Simulation summary

NiSe₂V₂O₁₀ [P-1, triclinic] by SCAN+rVV10 -> largest spin moment on one atom 1.656 μB
GaBa₄O [Pmn2₁, orthorhombic] by r2SCAN -> energy of formation -1.1 eV per atom
Cd₂OTe [I-42d, tetragonal], +3% (001) biaxial strain by r2SCAN -> lowest optical phonon at the zone centre (negative if imaginary) 44.08 cm⁻¹
CuAl(001) (C2/m) grown on K₂Te(111) (Fm-3m) by r²SCAN+rVV10 -> shortest distance across 2.63 Å, interface dipole 2.84 eV
Ga₄N₂PAs [I-42m, tetragonal] by optB88-vdW -> volume 16 Å³ per atom
SrSnSe3 [Pnma] by r²SCAN+rVV10 -> mean electron mass 0.50 electron masses
Rh9Ir2Pd [P4/mmm] by r2SCAN -> unscreened plasma energy of free electrons 7.16 eV, least unscreened plasma energy over polarisations 6.00 eV, lowest plasmon 9.00 eV, plasmonic quality −ε1/ε2 at 633 nm 1.1, sunlight absorbed by an opaque piece 17 %, daylight through a 10 nm film 10 %
In₂Sc₆CN [P4/mmm, tetragonal], 1:1 superlattice by MACE-MPA-0 (machine-learned potential) -> shear modulus (Hill average) 79.53 GPa, Young's modulus (Hill average) 187.3 GPa, Poisson's ratio (Hill average) 0.178, longitudinal speed of sound in a polycrystal 6.534 km/s, transverse speed of sound in a polycrystal 4.090 km/s, elastic Debye temperature 508.4 K
MnFeF4 [P21/c] by r²SCAN+U -> net moment 0.0 μB per atom
H₃BOF₄ [P-1, triclinic], at a pressure of 3 GPa by r²SCAN+D3(BJ) -> lattice constant a 4.167 Å, lattice constant c 6.030 Å, density 2.476 g/cm³, mean distance to the nearest neighbour 1.215 Å, shortest distance from F to its first shell of neighbours 1.369 Å [measured: H3BOF4 (P-1): a = 4.758, b = 6.047, c = 6.352 Å (on the paper's own axes)]
RbNaO [P4/nmm], holes by HSE06 + spin-orbit coupling -> highest power factor over relaxation time (300 K) 17 ×10¹⁰ W/(m K² s), highest power factor over relaxation time (600 K) 31 ×10¹⁰ W/(m K² s), highest power factor over relaxation time (900 K) 33 ×10¹⁰ W/(m K² s)
h-BN, Zn in an interstitial position, in the growth limit that most favours this defect by r²SCAN+rVV10 with HSE06 band edges -> formation energy with Fermi level at valence band top (charge +2) -0.29 eV, formation energy with Fermi level at valence band top (charge +1) 1.89 eV, formation energy with Fermi level at valence band top (charge 0) 4.63 eV, formation energy with Fermi level at valence band top (charge -1) 9.90 eV, formation energy with Fermi level at valence band top (charge -2) 15.83 eV
C₁₄H₃₄N₄O₄ [P-1, triclinic] by r²SCAN+rVV10 -> elastic constant (C24) 14.0 GPa, elastic constant (C25) 8.3 GPa, elastic constant (C26) 11.6 GPa, elastic constant (C34) 3.6 GPa, elastic constant (C35) 1.0 GPa, elastic constant (C36) 3.8 GPa
In₂Ag₄La [I4/mmm, tetragonal] by r2SCAN -> plasma frequency 4.30 eV, rms Fermi velocity 6.34 ×10⁵ m/s, resistivity times mean free path 18.0 ×10⁻¹⁶ Ω m², lowest plasma frequency 4.17 eV, highest plasma frequency 4.56 eV, resistivity times mean free path along best axis 16.2 ×10⁻¹⁶ Ω m²
Zr₅Si₃ contact to AlGaN₂(000-1) by r2SCAN -> interface energy 0.60 J/m²
ZrAs₂O₇ [C2/c, monoclinic], holes by HSE06 + spin-orbit coupling -> Seebeck coefficient at 900 K (doping 1e+18 per cm³) 817 μV/K, Seebeck coefficient at 900 K (doping 1e+19 per cm³) 619 μV/K, Seebeck coefficient at 900 K (doping 1e+20 per cm³) 421 μV/K, Seebeck coefficient at 900 K (doping 1e+21 per cm³) 226 μV/K